First-principles data

We ran r²SCAN+rVV10 on Rb2AgNbSe4 (Fddd) and found that its volume is 31.6 Å³/atom. Measurements on it find a volume of 32.20 Å³/atom (diffraction).
When KNiH9C2O10 (P-1) is calculated with r²SCAN+U, the mean Bader basin volume (K) is 19.4 Å³, the mean Bader basin volume (Ni) is 8.9 Å³, the mean Bader basin volume (H) is 1.6 Å³, the mean Bader basin volume (C) is 3.4 Å³ and the mean Bader basin volume (O) is 15.6 Å³.
We ran DFT-r2SCAN on YTiPt6 (P4/mmm) and found that its density of states within about 0.2 eV of the Fermi level is 0.460 states/eV per atom.
We ran DFT-r2SCAN on La4Ni3Pt (Pmm2) (remark: metallic, and in good metals electrons carry most of the heat) and found that its bulk over shear modulus is 4.28, its longitudinal sound speed is 3.18 km/s, its transverse sound speed is 1.34 km/s, its mean sound speed is 1.52 km/s, its Debye temperature is 158 K and its minimum lattice thermal conductivity is 0.40 W/(m K).
We ran DFT-r2SCAN on Y3C4 (P4/mnc) and found that its net moment is 0.00 μB/atom.
When ThTeF2 (Pmmn) is calculated with DFT-PBEsol, the lowest optical phonon at the zone centre (negative if imaginary) is 65.37 cm⁻¹.
We ran DFT-r2SCAN on the (201) face of Hf2NbSi2 (P4/mbm) (top layer Si, then Hf) and found that its tensile surface stress averaged over directions is 1.8 N/m.
We ran r²SCAN + SOC on VAlB (Cmcm) and found that its magnetic anisotropy constant is 0.049 MJ/m³, its magnetic anisotropy energy is 0.0099 meV per magnetic atom and its spin magnetisation is 0.08 T.
We ran r²SCAN + SOC on AgGa2AsSe2 (I-4m2) and found that its valence spin splitting is 1 meV, its valence spin splitting coefficient α is 0.12 eV Å, its conduction spin splitting is 1 meV and its conduction spin splitting coefficient α is 0.24 eV Å.
When NaFe(PO4)F (Pbcn) is calculated with r²SCAN+U, the Neel temperature is 22 K, the mean field temperature is 80 K, the Curie Weiss temperature is -64 K, the magnon bandwidth is 8.9 meV and the fastest magnon speed is 2.6 km/s.
When Ba2AgIn (P4/mmm) is calculated with DFT-r2SCAN, the resistivity times mean free path along worst axis is 56.0 ×10⁻¹⁶ Ω m².
We ran DFT-r2SCAN on the (121) face of cementite-type Pd3P (remark: perhaps lowered by a distortion) and found that its surface energy is 1.30 J/m2.
We ran DFT-r2SCAN on RbLi2H3 (I4/mmm) and found that its r2SCAN gap without the coupling is 3.41 eV.
We ran DFT-r2SCAN on Li4TaNb3O12 (R3) and found that its thermal pressure at 300 K (a) is 4.5 MPa/K, its thermal pressure at 300 K (b) is 4.5 MPa/K and its thermal pressure at 300 K (c) is 3.3 MPa/K.
When Zr4CoNiP2 (Pm) is calculated with DFT-r2SCAN, the bulk modulus is 155 GPa.
We ran r²SCAN with the coupling to phonons on CaLaGa2 (Amm2) and found that its Sommerfeld coefficient γ in r2SCAN, with any correction for spin-orbit coupling is 10.33 mJ/(mol K²).
When electrons in YBiTeO6 (P-31c) is calculated with HSE06 + SOC, the Seebeck coefficient at 600 K (doping 1e+18 per cm³) is -620 μV/K, the Seebeck coefficient at 600 K (doping 1e+19 per cm³) is -425 μV/K, the Seebeck coefficient at 600 K (doping 1e+20 per cm³) is -250 μV/K and the Seebeck coefficient at 600 K (doping 1e+21 per cm³) is -111 μV/K.
We ran DFT-PBEsol on Li3BrICl (Cc) (+1.5% biaxial strain in the (100) plane, other dimensions held) (remark: without LO-TO splitting) and found that its top optical phonon is 355 cm-1.
We ran DFT-r2SCAN on Ba5Ge3F (I4/mcm) (remark: metallic, and in good metals electrons carry most of the heat) and found that its bulk over shear modulus is 1.73, its longitudinal sound speed is 3.23 km/s, its transverse sound speed is 1.85 km/s, its mean sound speed is 2.05 km/s, its Debye temperature is 189 K and its minimum lattice thermal conductivity is 0.37 W/(m K).
We ran DFT-r2SCAN on MgRh4Sn6 (I-42m) and found that its energy of formation is -0.46 eV/atom.
We ran r²SCAN+rVV10 on FrCoS2 (Immm) and found that its net spin moment (with spin-orbit coupling) is 0.62 μB per formula unit.
We ran DFT-r2SCAN on Sr3MgZn3 (Cmcm) and found that its mean Bader basin volume (Sr) is 23.8 Å³, its mean Bader basin volume (Mg) is 21.0 Å³ and its mean Bader basin volume (Zn) is 38.2 Å³.
When Cr3Fe2N (P41212) is calculated with DFT-r2SCAN, the shear modulus is 97.1 GPa, the Young's modulus is 233 GPa, the Poisson ratio is 0.20, the density is 7.02 g/cm³, the hydrostatic bulk modulus is 130 GPa and the universal anisotropy index is 0.36.
When a neutral Se vacancy defect in TaWReSe6 (P1) (Se-rich limit) is calculated with HSE06+D3, the defect formation energy is 3.36 eV.
We ran PET-OMAD-S (machine-learned potential) on MgRh3B (P6_3/mmc) and found that its lowest optical phonon at the zone centre (negative if imaginary) is 95.90 cm⁻¹.
We ran DFT-r2SCAN on MgFe3B2 (P6422) and found that its quadrupole coupling size (B) is 0.872 MHz and its highest NQR line (B) is 0.455 MHz.
We ran r²SCAN+U on Cu2Ti3Sb(PO4)6 (R3) and found that its net spin moment (with spin-orbit coupling) is 1.00 μB per formula unit.
We ran r²SCAN with HSE06 band edges on a N-for-O substitution in magnesium selenate (Cmcm) (8g site at (0.25, 0.47, 0.25)) (remark: further charges may be stable) and found that its transition level above valence band (0/-1) is 2.92 eV and its transition level below conduction band (0/-1) is 2.43 eV.
We ran DFT-r2SCAN on Y5AuZn4 (P4/mmm) and found that its mean Bader charge (Y) is 1.54 e, its mean Bader charge (Au) is -1.85 e and its mean Bader charge (Zn) is -1.46 e.
We ran r²SCANh on Y8AgIn7O24 (P-1) and found that its calculated band gap with spin-orbit coupling is 1.60 eV, its density is 6.46 g/cm³ and its energy above competing phases is 66 meV/atom.
We ran r²SCAN+U on Mg2VWO6 (P1) and found that its mean Bader basin volume (Mg) is 4.7 Å³, its mean Bader basin volume (V) is 8.1 Å³, its mean Bader basin volume (W) is 9.7 Å³ and its mean Bader basin volume (O) is 13.0 Å³.
We ran PET-MAD-S 1.6 (machine-learned potential) on Nb2Ti2CN2 (Imm2) and found that its bulk modulus is 232 GPa.